Computed values

compound & space group & system & experiment & theory & remark & result \\
\hline
Ti4CN3 & P2/c & - & - & PBEsol+DMFT & - & max. long-lived d moment (PM state) 0.068 Bohr magnetons; max. d-shell μ_inst 1.454 Bohr magnetons; mass enhancement factor 1.147 \\
In8N3As5 & I-4m2, tetragonal & neutral vacant N site (site 1 of 2), vs. pure elements, 32 atoms/cell & - & HSE06 & doubtful: it includes the strain energy of another functional's geometry & E_f 0.20 eV \\
nickel aluminum silicide (Ni6AlSi) & P4/mmm, tetragonal & - & - & r2SCAN & - & Im ε_inter at ħω = 3 eV 8.6; Im ε_inter at ħω = 5 eV 8.2 \\
LaAgOS & P4/nmm & - & - & HSE06 & - & high-frequency dielectric constant 5.85; refractive index (RI) 2.42; birefringence δ 0.079; normal-incidence reflectivity from ε∞ 0.172; electronic polarisability 11.1 Å³ per formula unit \\
Mg3In intermetallic & Pmmm, orthorhombic & - & - & r2SCAN & - & N_5s(EF) of In in states/(eV·In atom) 0.090; N_5p(EF) of In in states/(eV·In atom) 0.43 \\
SiO2 (silicon(IV) oxide) & C2/m, monoclinic & - & volume = 20.74 Å³/atom (diffraction) & r2SCAN & - & cell volume per atom 19.4 Å³/atom \\
Fe2Pt3Zn intermetallic & P4/mmm, tetragonal & - & - & r2SCAN & - & logarithmic derivative of the magnetic moment with respect to volume 0.42; bulk modulus 209 GPa \\
1T'-molybdenum(IV) telluride & - & for T = 600 K & - & r²SCAN+rVV10 & - & median heat-carrier speed in the most thermally conductive direction 2.2 km/s; median lifetime of the phonons responsible for heat conduction along the easiest heat-flow direction 12 ps \\
potassium scandium oxide (KScO2) & R-3m, rhombohedral & - & density = 3.46 g/cm³ (α-NaFeO2 type, powder) & r2SCAN & - & modulus of rigidity 69.4 GPa; modulus of elasticity 172 GPa; Poisson coefficient 0.24; mass density 3.53 g/cm3; bulk modulus 109 GPa; universal elastic anisotropy (AU) 0.50 \\
Y4Zr3O12 & P-1 & O vacancy, site 2i at 0.17 0.43 0.57 & - & r²SCAN with HSE06 band edges & further charges may be stable & zero-phonon line for hole capture in charge state +1 3.85 eV; average phonon energy for hole capture in charge state +1 51 meV; PL peak position for radiative hole capture by the +1 charge state 2.59 eV \\
Ta8InSn intermetallic & R-3m, rhombohedral & - & - & r2SCAN & - & cell volume per atom 18.6 Å³/atom \\
titanium iron platinum antimonide (Ti2FePtSb2) & I-42d, tetragonal & for T = 300 K & - & r2SCAN & - & lattice thermal conductivity 10 W m⁻¹ K⁻¹; isotope-pure lattice thermal conductivity (LTC) 10 W m⁻¹ K⁻¹; lattice thermal conductivity at a crystallite size of 100 nm 5.4 W m⁻¹ K⁻¹; thermal diffusivity of the lattice 4.8 mm²/s; volumetric heat capacity at constant volume 2.09 MJ/(m³ K); anharmonic phonon linewidth as a percentage of phonon frequency (weighted by heat capacity) 0.53 \\